Calculated properties

Task: estimate the DFT-r2SCAN result for Sc5Te (P4/mmm).
Answer: magnetisation μ$_{0M}$ 0.027 T and Fermi-level spin polarization 4 %

Q: What does DFT-r2SCAN give for a neutral Vac$_\text{O}$ center in t-ZrO$_2$ (O-rich)?
A: The defect formation energy is 6.2 eV.

Q: What does DFT-r2SCAN give for Ba4Ag2Zn (I4/mmm)?
A: The reflectivity for light of wavelength 450 nm is 38 %, the reflectivity for light of wavelength 550 nm is 35 %, the reflectivity for light of wavelength 633 nm is 34 % and the reflectivity for light of wavelength 650 nm is 40 %.

Task: estimate the r²SCAN+SOC result for holes in GeS2 (P42/nmc).
Answer: S at carrier concentration 1e+18 cm⁻³ and T = 600 K 756 uV/K, S at carrier concentration 1e+19 cm⁻³ and T = 600 K 557 uV/K, S at carrier concentration 1e+20 cm⁻³ and T = 600 K 359 uV/K and S at carrier concentration 1e+21 cm⁻³ and T = 600 K 164 uV/K

As measured, unstrained CuGaSe2 (I-42d) has a = 5.6 Å (experimental value quoted from Hahn et al.). As measured, unstrained CuGaSe2 (chalcopyrite, I-42d) has a density of 5.45 g/cm³.
Task: estimate the DFT-HSE06 result for chalcopyrite CuGaSe$_2$ (ε$_{biax}$ = +1.6% in the (110) plane).
Answer: a-axis length 5.665 Å, cell length c 11.29 Å, volumetric mass density 5.341 g cm⁻³, mean nearest-neighbour (NN) spacing 2.440 Å, shortest center-to-vertex distance in the Ga coordination polyhedron 2.436 Å and longest center-to-vertex distance in the Ga coordination polyhedron 2.449 Å

Q: What does r²SCAN+U+rVV10 shifted to the HSE06 gap give for CdMn$_3$I$_8$ (R$\bar{3}$m)?
A: The calculated absorption onset energy minus bandgap is 0.59 eV, the energy at which direct absorption first reaches 10 per micrometre is 4.39 eV, the 589 nm absorption coefficient due to k-conserving transitions is 0.00 per μm and the ideal solar conversion efficiency of a 0.5 micron thick PV cell without phonon-assisted absorption is 2.0 %.

Task: estimate the MACE-MPA-0 (machine-learned potential) result for LuBiC$_3$N$_6$ (R3).
Answer: lowest zone-center optical phonon frequency (negative if imaginary) 78.97 1/cm

Task: estimate the PET-OMat-S (machine-learned potential) result for Y$_5$Cu$_4$Al (P4/mmm) (in the unit cell of Sc$_5$Cu$_4$Al).
Answer: elastic modulus C$_{44}$ 70.04 GPa, ν$_{VRH}$ 0.354, polycrystalline longitudinal sound velocity 5.490 km/s, transverse sound velocity v$_t$ of the polycrystalline aggregate 2.608 km/s and Debye temperature (elastic) 335.6 K

Task: estimate the DFT-r2SCAN result for CdO (Pm$\bar{3}$m).
Answer: imaginary part of the dielectric constant due to interband transitions at 3 eV 3.8 and imaginary part of the dielectric constant due to interband transitions at 5 eV 3.9

Task: estimate the DFT-r2SCAN result for CePtAl$_5$ (P4/mmm).
Answer: CIELAB lightness 78, CIELAB a* (+ red, − green) 3, CIELAB b* 4 and C*$_{ab}$ 5

Task: estimate the DFT-PBEsol result for Rb$_2$AgF$_3$ (Immm).
Answer: effective mass of electrons 0.53 mₑ

Q: What does DFT-r2SCAN give for a neutral Vac$_\text{Si}$ center (site 3 of 3) in GeSi$_2$ (Fmmm) (in the silicon-rich limit, using a cell of 60 atoms)?
A: The defect formation energy is 3.4 eV.